Simulation summary

PBE run on rhombohedral BiNaTe2 in R-3m, no. 166, (11-20)-oriented surface, 9.0 Å slab finished: average nearest-neighbour interatomic distance = 2.987 angstrom, geometric slab thickness excluding atomic radii = 7.059 angstrom, shortest nearest-neighbor distance = 2.923 angstrom
r2SCAN run on cubic Sn3Ca in Pm-3m, no. 221 finished: formation energy from the elements = -0.36 eV atom⁻¹; vs experiment: formation enthalpy = -43 kcal/mol (298 K)
r2SCAN run on NaSnSi in P4/nmm finished: DOS near EF (about ±0.2 eV) = 0.259 states/eV per atom, directionally averaged bare plasma frequency = 5.289 eV, Drude ħω_p (ab-plane component) = 6.449 eV, intraband plasma energy for polarisation parallel to the c axis = 0.858 eV, directionally averaged resistivity–mean free path product = 21.00 10⁻¹⁶ Ω m², basal-plane ρλ = 14.48 10⁻¹⁶ Ω m²
r2SCAN run on NaCN2H in Pbcm finished: static dielectric constant κ = 5.8
PBE0@PBE run on rhombohedral NaNCO in R3m, no. 160, (0001) plane strained biaxially by +1.5% finished: calculated smallest direct gap = 6.865 eV
r2SCAN run on beta-Al2Ca3N4 finished: volume per atom = 13.2 Å³ per atom; vs experiment: volume = 13.42 Å³/atom (293 K, diffraction)
PBEsol run on hexagonal BiAl3Zn2Ba4K in P-6m2, no. 187 finished: formation energy from the elements = -0.36 eV atom⁻¹
r2SCAN run on hexagonal Ba3BO3P in P63/mmc, no. 194 finished: density = 4.65 g cm⁻³, E_compound − E_competing phases = -34 meV atom⁻¹, cohesive energy Ec = 5.53 eV atom⁻¹
PBEsol run on tetragonal SnMg4CsSb2 in P4/mmm, no. 123 finished: electrical resistivity of a square nanowire 8 nm wide at 300 K = 95.6 uOhm cm
PBE run on cubic Ru8Ta5Ti3 in Pm-3m, no. 221 finished: incompressibility = 239 GPa
HSE06 run on trigonal Mg2SSe in P3m1, no. 156 finished: calculated smallest direct gap = 3.889 eV
PBE0 run on cubic BAs in F-43m, no. 216, (111) plane strained biaxially by -0.8% finished: calculated band gap = 2.50 eV; vs experiment: unstrained BAs (cubic (zinc blende), F-43m): band gap = 1.82 eV (single crystal, 300 K, UV-visible absorption)
r2SCAN run on monoclinic AlFeCrSb in P21, no. 4 finished: maximum site-projected spin moment = 2.589 Bohr magnetons
PBEsol run on A15 V3Au in Pm-3n (remark: without LO-TO splitting) finished: highest phonon wavenumber at q = 0 (without LO–TO splitting) = 238 cm-1
PBEsol+U run on excess hole in strained corundum-type Al2O3 (ε = +1%, −2%) finished: carrier self-trapping energy (Est) = 0.487 eV, hopping barrier height = 0.483 eV, optical trap energy = 2.46 eV
G0W0 from r2SCAN (with r2SCAN's spin-orbit coupling added) run on orthorhombic In2Ca3P4 in Pnnm, no. 58 finished: calculated direct QP gap (G₀W₀+SOC) = 1.68 eV, calculated energy of the minimum direct gap above Eg in G₀W₀ with SO coupling = 0.00 eV